Calculated properties

Compound, Symmetry, Case, Theory, Remark, Result, observed
Au5InGa, P4/mmm, -, r²SCAN, -, perceptual lightness L* 90; a* coordinate in CIELAB color space -1; b* coordinate in CIELAB colour space 10; colour coordinate C* (CIELAB) 10, -
Sr2Ca3Bi4, P2_1/c, -, r²SCAN+rVV10, -, EFG tensor eigenvalue Vzz for Sr 4.14 ×10²¹ V/m²; asymmetry parameter of the electric field gradient at Sr 0.85; magnitude of e²qQ/h at the Sr site 30.5 MHz; max. NQR freq. (Sr) 4.77 MHz, -
Sc3IrGa3Si2, P-62m, -, r²SCAN, -, wavelength of the reflectance dip 500 nm; reflectance at the dip 45 %, -
CaLa2Ni, Cmcm, -, r²SCAN, -, volume-normalised absorption cross-section of a small spherical particle in water over 400–700 nm 20 μm²/μm³; volume-normalised absorption cross-section of a small spherical particle in water over 700–1350 nm 5.6 μm²/μm³, -
Ti4CrGa3, I4/mmm, -, GGA-PBEsol, -, B0 143 GPa, -
YAgAu, P4/nmm, -, r²SCAN, -, average QTAIM atomic volume of Y 14.9 Å³; average QTAIM atomic volume of Ag 23.2 Å³; average QTAIM atomic volume of Au 25.4 Å³, -
"a-In2O3–ZnO–SnO2–Ga2O3 (42.2 mol% In2O3, 32.6 mol% ZnO, 19.3 mol% SnO2, 5.9 mol% Ga2O3)", -, -, r²SCAN+rVV10, a learned potential made the glass, "vibrational specific heat (harmonic, T = 100 K) 0.177 kJ/(kg K); vibrational specific heat (harmonic, T = 150 K) 0.256 kJ/(kg K); vibrational specific heat (harmonic, T = 200 K) 0.315 kJ/(kg K); vibrational specific heat (harmonic, T = 250 K) 0.359 kJ/(kg K); vibrational specific heat (harmonic, T = 300 K) 0.389 kJ/(kg K); vibrational specific heat (harmonic, T = 400 K) 0.428 kJ/(kg K)", -
La3AlS6, Cmc2_1, -, r²SCAN and r²SCAN+rVV10, -, static dielectric constant ε0 13, -
amorphous In31Sn31Si28Mg10 oxide, -, -, r²SCAN with HSE06's shift, a learned potential made the glass, computed Eg (Tauc) 3.136 eV; refractive index (633 nm) 1.872, -
Ti3Au2In, P4/mmm, -, r²SCAN, -, ρ_calc 10.2 g/cm3, -
β-Ga2Se3, Cc, [001] axis strained uniaxially by +2%, HSEsol, -, computed electronic band gap 2.0 eV, unstrained Ga2Se3 (Cc): band gap 2.28 eV (optical absorption edge)
L12 ZrRh3, Pm-3m, -, optB86b-vdW, -, longitudinal velocity of sound 5.94 km/s; transverse sound velocity 3.30 km/s; Debye temperature TD 440 K, Debye temperature 436 K (calorimetric)